Computed values

## β-diniobium nitride
r²SCAN results
Fermi-level DOS projected onto Nb 4d orbitals (per eV per Nb atom): 0.50
Fermi-level DOS projected onto N 2p orbitals (per eV per N atom): 0.042

## monoclinic Al2Pt4La3 (space group C2/m, monoclinic)
r²SCAN results
main component Vzz of the EFG tensor at Al: 3.04 ×10²¹ V/m²
EFG asymmetry parameter η at the Al site: 0.18
magnitude of CQ(Al): 10.8 MHz
highest-frequency Al NQR line: 3.21 MHz

## Co2Si(101)/AlInAs2(100) [zincblende (110)]
r²SCAN+rVV10 results
shortest interatomic distance across the interface: 2.22 Å
interfacial dipole energy: 0.39 eV

## tetragonal ordered In0.5Ga0.5N (space group I-42d, tetragonal), (001) biaxial strain, ε = -0.5%
r²SCAN results
calculated Eg (direct): 0.817 eV
measured: In0.5Ga0.5N (alloy, wurtzite, P63mc): band gap 1.75 eV (film, 295 K, optical absorption)

## tetragonal NbPrNaKO5 (space group P4/nmm, tetragonal)
r²SCAN results
remark: 4f levels left out
ΔE_hull: 0.0 meV atom⁻¹
ρ_calc: 4.55 g/cm^3

## rhombohedral Sr2Fe3SbP6O24 (space group R3, rhombohedral)
r²SCAN+U results
modulus of rigidity (G): 47.7 GPa
modulus of elasticity in tension: 112 GPa
Poisson's ratio: 0.18
ρ_calc: 3.75 g/cm^3
hydrostatic bulk modulus: 48.6 GPa
Ranganathan–Ostoja-Starzewski anisotropy index: 0.93

## rhombohedral InAuO2 (space group R-3m, rhombohedral)
HSE06 results
calculated energy gap: 1.1 eV

## tetragonal ordered In0.25Ga0.25Al0.5Sb (space group I-4, tetragonal)
HSE06 results
calculated energy gap: 1.3 eV

## triclinic SrMgCoP2O8 (space group P-1, triclinic)
r²SCAN+U results
elastic constant C45: -1.1 GPa
elastic constant C46: 0.5 GPa
elastic constant C56: 6.3 GPa

## rhombohedral CrMo2VO6 (space group R3, rhombohedral)
PBEsol results
formation enthalpy: -1.9 eV/atom

## beta-Ni2As2O7 (space group C2/m)
r²SCAN+U results
electron effective mass mn* (density of states): 0.36 m₀
effective density of states in the conduction band at 300 K: 5.5e+18 cm⁻³
separation between the lowest conduction band and the next one of the same spin: 0.75 eV
effective mass (holes): 7.6 m₀
density of states effective mass of holes: 9.4 m₀
VB effective density of states at 300 K: 7.2e+20 cm⁻³

## rhombohedral Pu3KCs2O12 (space group R-3m, rhombohedral)
r²SCAN results
electron effective mass mn* (density of states): 3.2 m₀
effective density of states in the conduction band at 300 K: 1.4e+20 cm⁻³
separation between the lowest conduction band and the next one of the same spin: 0.22 eV
energy separation to the opposite-spin conduction band minimum: 0.05 eV
effective mass (holes): 7.5 m₀
density of states effective mass of holes: 4.3 m₀